First-principles data

* Be2CoNi (space group Fm-3m, No. 225): r²SCAN phonon-limited resistivity at 300 K 3 μΩ cm
* BaCl3Cs (space group P4/mbm, No. 127): BEEF-vdW formation energy -2.5 eV/atom
* SeZn (space group Fm-3m, No. 225): TM volume 18 Å³/atom; vs experiment: SeZn (F-43m): volume 22.55 Å³/atom (diffraction)
* Ca2Ge3Pd (space group P6/mmm, No. 191): r²SCAN phonon energy below which half of the resistivity at 77 K lies 10 meV